DFT results

Crystal; Space group; System; Functional; Remark; Top optical phonon [cm⁻¹]; experimental value
LuTiTaO6; P3, #143; -; HSE06 hybrid DFT; without LO-TO splitting; 776; -
2H-SiC; P63mc, #186; (10-10) plane strained biaxially by -2.25%; GFN1-xTB (tight binding); without LO-TO splitting; 766; unstrained SiC (3-layer polytype, F-43m): highest zone-centre phonon 795 cm⁻¹ (Raman)
elpasolite Cs2NaBiF6; -; -; HSE06 hybrid DFT; without LO-TO splitting; 448; -
3R beta-CuSCN; R3m; -; r2SCAN+rVV10; without LO-TO splitting; 2197; highest zone-centre phonon 2173 cm⁻¹ (3-layer polytype, powder, Raman)
BiNbO4; C2/c; -; HSE06 hybrid DFT; without LO-TO splitting; 775; BiNbO4 (Pnna): highest zone-centre phonon 894 cm⁻¹ (powder, Raman scattering at room temperature)
B2 MgAg; Pm-3m, #221; -; PET-MAD-S 1.6 (machine-learned potential); without LO-TO splitting; 206; -
CdSnSSe; R3m; -; DFT (PBEsol); without LO-TO splitting; 193; -
MgLiBi; F-43m, #216; -; PET-OMAD-S (machine-learned potential); without LO-TO splitting; 365; -
InAlO3; -; sheet, on the lattice of GaAlO3; DFT (PBEsol); without LO-TO splitting; 675; -
MgCuBi; F-43m, #216; using the MgCuSn cell parameters; DFT (PBEsol); without LO-TO splitting; 230; -
Ge3C5; P-43m, #215; using the Si3C5 cell parameters; PET-OMAD-S (machine-learned potential); without LO-TO splitting; 938; -
CaF2; Fm-3m; at 4 GPa; PET-OMAD-S (machine-learned potential); without LO-TO splitting; 340; CaF2 (fluorite, Fm-3m) at ambient pressure: highest zone-centre phonon 320 cm⁻¹ (Raman spectroscopy)
hcp Hf; P63/mmc, #194; +3% [0001]/[11-20] shear strain; r2SCAN meta-GGA; without LO-TO splitting; 99; -
PdAuSn; I4/mmm; -; DFT (PBEsol); without LO-TO splitting; 170; -
NaZrO(BO3); Pnma, #62; -; r2SCAN meta-GGA; without LO-TO splitting; 1346; -
CuInS2; R-3m; -; DFT (PBE); without LO-TO splitting; 407; CuInS2 (I-42d): highest zone-centre phonon 328 cm⁻¹ (infrared spectroscopy)